Simulation summary

crystal	space group	case	theory	result	experiment
ruthenium dioxide (RuO2)	P4_2/mnm, No. 136	-	PET-OMAD-S (machine-learned potential)	lowest optical phonon at the zone centre (negative if imaginary) 155.7 cm⁻¹; mean linear thermal expansion coefficient at 300 K 2.906 10⁻⁶/K; mean Grüneisen parameter at 300 K 0.775; heat capacity at constant pressure at 300 K 53.97 J/(mol K); entropy at 298.15 K 47.07 J/(mol K)	linear thermal expansion coefficient 3.6 10⁻⁶/K (polycrystal, 293 K), heat capacity 56.52 J/(mol K) (298 K)
scheelite-type SrMoO4	I41/a	-	GGA-PBEsol	lowest optical phonon at the zone centre (negative if imaginary) 90.33 cm⁻¹; mean linear thermal expansion coefficient at 300 K 12.54 10⁻⁶/K; mean Grüneisen parameter at 300 K 1.217; heat capacity at constant pressure at 300 K 116.70 J/(mol K); entropy at 298.15 K 135.96 J/(mol K)	linear thermal expansion coefficient 11.5 10⁻⁶/K (powder, 298 to 1273 K, high-temperature X-ray diffraction), Grüneisen parameter 1.034 (Hill average from single-crystal elastic constants, ultrasonic pulse), heat capacity 117.1 J/(mol K) (298 K), standard entropy 136.6 J/(mol K) (298.15 K, low-temperature calorimetry)
BInN2	I-42d, No. 122	-	GGA-PBEsol	lowest optical phonon at the zone centre (negative if imaginary) 180.0 cm⁻¹; mean electronic relative permittivity 7.061; mean linear thermal expansion coefficient at 300 K 3.620 10⁻⁶/K; mean Grüneisen parameter at 300 K 0.928; heat capacity at constant pressure at 300 K 60.28 J/(mol K); entropy at 298.15 K 52.20 J/(mol K)	-
LiCd2BrCl4	R3m, No. 160	-	a learned potential, harmonic, at constant volume, on a structure that the potential relaxed and DFT didn't	harmonic heat capacity at 298 K by a learned potential 186.4 J/(mol K)	-
KCd4P3 (potassium cadmium phosphide)	R-3m, No. 166	temperature: 300	PET-OMAD, anharmonic (SCPH), at 300 K (on a structure that the potential relaxed and DFT didn't)	volume at 300 K by SCPH in a learned potential 24.23 Å³ per atom; vibrational entropy at 300 K by SCPH in a learned potential 320.8 J/(mol K)	volume 24.20 Å³/atom (200 K, diffraction)
sodium hydroxide (NaOH)	R3m, No. 160	-	PBEsol, harmonic	ratio of the lowest phonon gap's upper edge to its lower (1 if there is no gap) by PBEsol 1.37; zero-point energy by PBEsol 124.9 meV per atom; vibrational entropy at 298 K by PBEsol 64.8 J/(mol K); harmonic heat capacity at 298 K by PBEsol 54.3 J/(mol K)	NaOH (Cmcm): standard entropy 64.455 J/(mol K) (298.15 K), heat capacity 59.54 J/(mol K) (298 K)
Ga3Si5P2	I-4m2, No. 119	-	PBEsol, quasi-harmonic to first order, at constant pressure, with the electrons' part, if any	heat capacity at constant pressure at 300 K by PBEsol 215 J/(mol K)	-
rock-salt LiCl	Fm-3m	-	GGA-PBEsol	mean linear thermal expansion coefficient at 300 K 40.94 10⁻⁶/K; mean Grüneisen parameter at 300 K 1.855; heat capacity at constant pressure at 300 K 48.98 J/(mol K); entropy at 298.15 K 57.30 J/(mol K)	linear thermal expansion coefficient 43.7 10⁻⁶/K (295 K, compiled room-temperature measurements), Grüneisen parameter 1.52 (298 K, thermal expansion), heat capacity 50.04 J/(mol K), standard entropy 59.3 J/(mol K) (cubic, 298 K)
LiLuPd2	Fm-3m	-	a learned potential, quasi-harmonic to first order, at constant pressure, on a structure that the potential relaxed and DFT didn't	heat capacity at constant pressure at 300 K by a learned potential 95.6 J/(mol K)	-
alpha-scandium (Sc)	-	-	PET-OMAD-S (machine-learned potential)	lowest optical phonon at the zone centre (negative if imaginary) 135.3 cm⁻¹; mean linear thermal expansion coefficient at 300 K 8.456 10⁻⁶/K; mean Grüneisen parameter at 300 K 0.732; heat capacity at constant pressure at 300 K 23.98 J/(mol K); entropy at 298.15 K 34.71 J/(mol K)	linear thermal expansion coefficient 10 10⁻⁶/K, Grüneisen parameter 1.16 (hcp (α), 298 K), heat capacity 25 J/(mol K) (hexagonal, 298 K), standard entropy 34.64 J/(mol K) (hexagonal, 298.15 K)
AgBiSnSe3	P3m1	element: Ag	PBEsol, harmonic	ratio of the lowest phonon gap's upper edge to its lower (1 if there is no gap) by PBEsol 1; zero-point energy by PBEsol 17.1 meV per atom; vibrational entropy at 298 K by PBEsol 284.4 J/(mol K); mean frequency of Ag's vibrations by PBEsol 72 cm⁻¹; mean force constant of Ag by PBEsol 36 N/m; root-mean-square displacement of Ag along one axis at 0 K by PBEsol 0.0494 Å	-
Ca3SnO	P63/mmc	temperature: 300	PET-OMat, anharmonic (SCPH), at 300 K, on a structure that the potential relaxed and DFT didn't	volume at 300 K by SCPH in a learned potential 23.90 Å³ per atom; vibrational entropy at 300 K by SCPH in a learned potential 161.0 J/(mol K)	Ca3SnO (Pm-3m): volume 22.59 Å³/atom (diffraction)
Fe4B6O13	I-42m	-	harmonic phonons (r2SCAN+U, with PBEsol+U's Born charges)	ratio of the lowest phonon gap's upper edge to its lower (1 if there is no gap) by r2SCAN+U 1; zero-point energy by r2SCAN+U 108.0 meV per atom; vibrational entropy at 298 K by r2SCAN+U 276 J/(mol K); harmonic heat capacity at 298 K by r2SCAN+U 322 J/(mol K)	-
zircon-type lutetium orthovanadate (LuVO4)	-	-	GGA-PBEsol	lowest optical phonon at the zone centre (negative if imaginary) 89.90 cm⁻¹; mean linear thermal expansion coefficient at 300 K 3.865 10⁻⁶/K; mean Grüneisen parameter at 300 K 0.694; heat capacity at constant pressure at 300 K 112.20 J/(mol K); entropy at 298.15 K 122.40 J/(mol K)	linear thermal expansion coefficient 6.34 10⁻⁶/K (zircon, 298 to 1273 K, average over axes, high-temperature XRD)
KAgSe	P-6m2	element: K	PBEsol, harmonic, at constant volume	harmonic heat capacity at 298 K by PBEsol 72.9 J/(mol K)	-
cesium silver indium chloride double perovskite (Cs2AgInCl6)	-	-	GGA-PBEsol	lowest optical phonon at the zone centre (negative if imaginary) 35.78 cm⁻¹; mean linear thermal expansion coefficient at 300 K 26.16 10⁻⁶/K; mean Grüneisen parameter at 300 K 1.780; heat capacity at constant pressure at 300 K 251.9 J/(mol K); entropy at 298.15 K 463.0 J/(mol K); birefringence (extraordinary less ordinary index) 0.000	-